First-principles data

[DFT (r2SCAN)] YCoCuGe2 (I-4m2): volume magnetization μ0M = 0.23 T, spin polarization P at the Fermi energy = -9 %
[r2SCAN+U] Ruddlesden–Popper O₇Sr₃V₂: ratio of bulk modulus to shear modulus = 1.86, longitudinal sound velocity vL = 6.87 km/s, sound velocity vT (shear mode) = 3.84 km/s, Debye sound velocity vD = 4.27 km/s, Debye temperature = 547 K, minimum lattice thermal conductivity = 1.5 W/m-K
[r2SCAN+U with the gap of HSE06, with independent particles] NiO₆Pr₂Ti (P2₁/c): film k at 193 nm = 0.88, film refractive index at 193 nm = 2.43
[LAK] rhombohedral perovskite caesium germanium iodide (remark: doubtful: the k-mesh, or the interpolation on it, may be too coarse): computed energy band gap = 0.84 eV; vs experimental value: band gap = 1.74 eV (300 K, band-edge photoluminescence peak)
[DFT (r2SCAN)] B₄HfNi₂ (Immm): heat of formation = -0.49 eV/atom
[DFT (r2SCAN)] AgRh₂Zr₃ (P4/mmm): width of the hyperbolic region = 0.00 eV, mean imaginary dielectric constant ε₂ due to interband transitions at wavelengths of 800 to 2500 nm = 48
[DFT (r2SCAN)] Ga₄In₇ (P6̄m2): heat of formation = 0.06 eV/atom
[DFT (r2SCAN)] Cu3SnS4 (P-43m): real permittivity ε′ at 633 nm = 5.0, ε2 at 633 nm = 2.6
[r2SCAN+SOC] AtO₈RbS₂ (C2/m): SOC-induced valence-band spin splitting = 0.00 meV, α (VB spin splitting) = 0.00 eV Å, CB spin splitting = 0.00 meV, spin-splitting coefficient α for conduction electrons = 0.00 eV Å
[Boltzmann equation in r2SCAN+U] AsInMnO₆ (P312), temperature: 300 (remark: without scattering by spins): κl,avg at T = 300 K from r²SCAN+U = 20.4 W/m-K, lowest directional κL at 300 K (r2SCAN+U, phonon BTE) = 17.47 W/m-K, r2SCAN+U Boltzmann-transport phonon thermal conductivity anisotropy factor (highest/lowest direction) at T = 300 K = 1.25
[hybrid DFT (HSE06)] ordered Cs₀.₅Rb₀.₅LiHgSe₂ (Cmm2): CBM effective mass = 0.38 m_0
[r2SCAN with HSE06 band edges] alpha-PbO2-type titanium(IV) oxide, point defect V(Ti), at the chemical potential limit most favorable to the defect: defect formation energy E^f for a mid-gap Fermi level = 3.49 eV
[DFT (r2SCAN)] AlLiOY₂ (P4/mmm): heat of formation = -1.50 eV/atom
[DFT (r2SCAN)] Ti2NiAl (P4/mmm): reflectivity for light of wavelength 450 nm = 52 %, reflectivity for light of wavelength 550 nm = 55 %, reflectivity for light of wavelength 633 nm = 53 %, reflectivity for light of wavelength 650 nm = 52 %
[hybrid DFT (HSE06)] InZn₂ (C2/m): computed energy band gap = 0.00 eV
[DFT (r2SCAN)] ordered Ba₁.₅Sr₀.₅ZnWO₆ (R3m): bandgap calculated with spin–orbit coupling (SOC) = 3.31 eV
[r2SCAN+U] Ra2GdCu2CoO7 (Pmmm): minimum cobalt–oxygen bond distance d_min = 1.79 Å, minimum copper–oxygen bond distance d_min = 1.96 Å, minimum gadolinium–oxygen bond distance d_min = 2.43 Å, minimum radium–oxygen bond distance d_min = 2.80 Å
[r2SCAN+rVV10] Tl2SbBr5 (C2): minimum antimony–bromine bond distance d_min = 2.62 Å, minimum thallium–bromine bond distance d_min = 3.19 Å
[r2SCAN+rVV10] 2H-molybdenum(IV) selenide: energy spacing of the two uppermost valence bands = 0.34 eV
[DFT (r2SCAN)] zinc dioxide (ZnO₂) (Pa3̄): frequency of the most intense Raman mode = 882 cm^-1, percentage of the total Raman spectral area in the strongest line = 56, Raman efficiency of the strongest peak = 470 ×10⁻⁹ per cm per sr, Raman efficiency (total) = 840 ×10⁻⁹ per cm per sr, Tr(ε∞)/3 = 3.79
[DFT (r2SCAN)] Be₂HgTe₃ (I4̄m2): atomic volume = 26.5 Å³ per atom
[DFT (r2SCAN)] Sr2MnReO6 (P21/c), (10-1) surface, ending in O over O and O: surface energy per unit area = 0.99 J/m2
[r2SCAN+U] NiO₆RhSr₂ (I4/m), temp. 300 K: median heat-carrier MFP = 2.8 nm, median vg of heat-carrying phonons = 2.4 km/s, median heat-carrier lifetime = 1.5 ps
[r2SCAN+rVV10] Cl₆GdTb (C2): hole effective mass at 4° from the c* axis = 0.83 m_0, m*h,b = 3.7 m_0, m* of holes at 4° from the a-axis = 3.9 m_0